Computed values

At the PBEsol level, SrAuGe3 (I4mm) (remark: without LO-TO splitting) shows a top zone-centre optical mode of 212 cm^-1. According to LDA, Sr2TeI2 (No. 164) has a m_e* of 0.50 m0. At the r2SCAN+D3(BJ) level, ordered GaTe0.25Se0.5S0.25 (No. 6) shows a formation energy from the elements of -0.63 eV atom⁻¹. At the PBE level, rock-salt lithium bromide shows a cell volume per atom of 20.9 Å³ per atom. When it is measured, the volume is 20.81 Å³/atom (diffraction). At the r2SCAN with HSE06 band edges level, N_{O} in Mo2InBi3O12 (No. 15) (site 8f at 0.09 0.48 0.09) shows an unpaired-spin count for q = +2 of 1, an unpaired-spin count for q = +1 of 0.00 and an unpaired-spin count for q = -1 of 0.00. At the HSE06+D3 level, a 2D slab of MoSSe (No. 59) (2 layers) shows an E_vac − E_VBM of 5.76 eV. According to r²SCAN, W6SrS8 (No. 148) has a W 5d orbital occupancy per atom of 5.0, a barycentre of the filled part of the W 5d band referenced to the Fermi energy of -2.83 eV, a S 3p orbital occupancy per atom of 4.6 and a barycentre of the filled part of the S 3p band referenced to the Fermi energy of -4.10 eV. According to r2SCAN+rVV10 shifted to the HSE06 gap, PuBi2Cs3S6 (No. 12) has a refractive index in the long-wavelength limit of 2.37, an optical dielectric constant of 5.62, a RI at 589 nm of 2.49, a static electronic birefringence of 0.151, a birefringence (λ = 589 nm) of 0.190 and a direct optical absorption onset E_onset at 1 μm⁻¹ of 3.26 eV. At the HSE06 + SOC level, holes in Bi2CdSr (No. 139) shows a S (900 K, doping 1e+18 cm⁻³) of -80 uV/K, a S (900 K, doping 1e+19 cm⁻³) of -79 uV/K, a S (900 K, doping 1e+20 cm⁻³) of -72 uV/K and a S (900 K, doping 1e+21 cm⁻³) of 29 uV/K. According to HSE06, C26H26Br2CuN6O2S2 (No. 2) has a computed electronic band gap of 2.59 eV. At the PBEsol level, sodium yttrium fluoride (No. 123) (remark: without LO-TO splitting) shows a top zone-centre optical mode of 414 cm^-1. According to r2SCAN+rVV10, amorphous SiMgOxNy (Si:Mg = 77:23, O:N = 32:68) (remark: a learned potential made the glass) has a density of 2.92 g/cc.